Computed values

[HSE06+D3(BJ)] Sn2NbSe4Te2 in P3m1, trigonal: computed band gap = 0.00 eV
[HSE06] Zn3Li2O4 in I-43m, cubic: computed band gap = 3.26 eV
[LDA] ZnPdZr2 in P4/mmm, tetragonal: computed band gap = 0.00 eV
[r2SCAN] Ir3CaB2 in P6/mmm, hexagonal: computed band gap = 0.00 eV
[HSE06] U3ThS4 in Cmmm, orthorhombic: computed band gap = 0.00 eV
[PBEsol] AgPd2CoMg4 in R-3m, rhombohedral (remark: not the ground state): computed band gap = 0.00 eV
[r2SCAN] Co2Sc in Fd-3m, cubic, non-spin-polarized: computed band gap = 0.00 eV [experiment: Co2Sc (MgCu2 type, Fd-3m): band gap = 0 eV (a metal, no gap)]
[HSE06] double perovskite Sr2AlTaO6 in Fm-3m, -2% uniaxial strain along [110]: computed band gap = 4.68 eV
[HSE06] Ba4CmIr3O12 in C2/m, monoclinic: computed band gap = 0.72 eV
[HSE06] Nd2V2O4(SeO3)4·H2O in C2/c, monoclinic (remark: 4f levels left out): computed band gap = 3.40 eV
[r²SCAN0] kesterite CZGS: computed band gap = 3.05 eV [experiment: band gap = 2.11 eV (10 K, optical transmission)]
[B3PW91] GdSH in P4/nmm, tetragonal: computed band gap = 0.78 eV